Computed values

VRh2Be [Fm-3m], (331)-oriented surface by r²SCAN → surface energy per unit area 2.29 J m⁻²
Y4SbTe3 [Cmmm] by r2SCAN+rVV10 → ρλ along the worst axis 18.8 ×10⁻¹⁶ Ω m²
calcium carbonate (CaCO3) [P-1] by r²SCAN → stiffness matrix element C44 22.6 GPa, stiffness matrix element C55 29.6 GPa, stiffness matrix element C66 55.8 GPa, stiffness matrix element C14 -6.8 GPa, stiffness matrix element C15 11.3 GPa, stiffness matrix element C16 -5.5 GPa
MnNiZnGa [F-43m] by r²SCAN → bulk elastic modulus 133 GPa
vanadium(IV) oxide (VO2) [P4_2nm] by r²SCAN → minimum plasma frequency over all directions 2.30 eV, largest principal plasma frequency 3.18 eV, a-axis plasma frequency 3.18 eV, ħω_p,b 3.18 eV, Drude plasma frequency for E ∥ c 2.30 eV, √⟨v_F²⟩ 3.20 10⁵ m/s
SrNiRhCu [R3m] by r²SCAN → reflectance at a wavelength of 450 nm 51 %, reflectance at a wavelength of 550 nm 56 %, reflectance at a wavelength of 633 nm 55 %, reflectance at a wavelength of 650 nm 55 %
ordered Hf0.25Zr0.75N [C2/m], -0.75% strain applied along the [100] axis by SevenNet-l3i5 (machine-learned potential) → volume 12.1 Å³/atom
Ti2PdPtAl2 [P-6m2] by r²SCAN → electric field gradient (EFG) V_zz at titanium nuclei -4.18 ×10²¹ V/m², EFG asymmetry parameter η at the Ti site 0.00, magnitude of the Ti quadrupole coupling constant 25.0 MHz, highest Ti NQR frequency 5.35 MHz, electric field gradient (EFG) V_zz at palladium nuclei 8.79 ×10²¹ V/m², EFG asymmetry parameter η at the Pd site 0.00
TaNbMn [Imma] by r²SCAN → net spin moment 0.38 μB/atom
HfRhGa2 [Cmcm] by r²SCAN → optical absorption per unit volume of a small spherical particle in water between 400 and 700 nm 15 μm²/μm³, optical absorption per unit volume of a small spherical particle in water between 700 and 1350 nm 5.0 μm²/μm³
Y3P2S [Immm] by r²SCAN → energy width ΔE of the hyperbolic window 0.00 eV, avg. Im ε_inter for λ from 800 to 2500 nm 0.72
indium monobismuthide (InBi) [P4/nmm], Te(Bi), 1 out of 16 by OFR2 → electronic DOS in a window of about ±0.4 eV centered on the Fermi energy 0.335 states/eV per atom
C8H12CuN6O4 [P-1] by r2SCAN+rVV10 → effective hole mass along a direction 3° from the a axis 3.6 m_0, hole eff. mass (4° from [01−1]) 38 m_0
Ba2Cu5Si4 [C2/m] by r²SCAN (remark: elastically unstable) → stiffness matrix element C11 123 GPa, stiffness matrix element C12 35.2 GPa, stiffness matrix element C13 48.6 GPa, stiffness matrix element C22 133 GPa, stiffness matrix element C23 41.6 GPa, stiffness matrix element C33 112 GPa
ordered Hf0.75Zr0.25Rh [R-3m] by r²SCAN → electric field gradient (EFG) V_zz at zirconium nuclei -2.90 ×10²¹ V/m², EFG asymmetry parameter η at the Zr site 0.00, magnitude of the Zr quadrupole coupling constant 12.3 MHz, highest Zr NQR frequency 3.70 MHz
bixbyite dysprosium sesquioxide by HSE06 → a-axis lattice constant 10.595 Å [lab value: a = 10.665 Å (cubic C-type (bixbyite))]
FeCrO4F [C2/c] by r2SCAN+U and HSE06 → ν of the strongest IR band 890 cm⁻¹, IR intensity of the most intense mode 2029 km/mol, total intensity of the IR-active modes 7498 km/mol, highest polar LO phonon frequency 1036 cm⁻¹
La3BiTe2 [P-3m1] by r2SCAN+rVV10 → number of 5d electrons per lanthanum atom in filled states 2.1, number of 4f electrons per lanthanum atom in filled states 0.2, occupied La 4f band centre relative to E_F -1.90 eV, number of 6s electrons per bismuth atom in filled states 1.6, occupied Bi 6s band centre relative to E_F -10.88 eV, number of 6p electrons per bismuth atom in filled states 3.7
L12 Ni3Pt [Pm-3m], dilute As solute by r²SCAN (remark: it replaces Pt) → solution enthalpy at the solid solubility limit 0.27 eV, ΔV -1.0 Å³ per solute atom
Ir2PdAl3 [P4/mmm] by HSE12+SOC → calculated electronic band gap 0.00 eV
K3NaFe2O8 [P-3m1], Rh(Fe), 1 out of 6 by HSE06 → largest local magnetic moment (spin contribution) 1.496 Bohr magnetons
K3Co2PaO6 [C2/m] by r2SCAN+U → volume 14.1 Å³/atom
α-oxovanadium(IV) sulfate by r2SCAN+U → bulk elastic modulus 56 GPa
ordered PbS0.5Se0.5 [I4_1/amd], (110)-oriented surface, film thickness 4.2 Å by HISS+SOC → calculated electronic band gap 2.11 eV [lab value: bulk PbS0.5Se0.5 (alloy, Fm-3m): band gap = 0.33 eV (300 K)]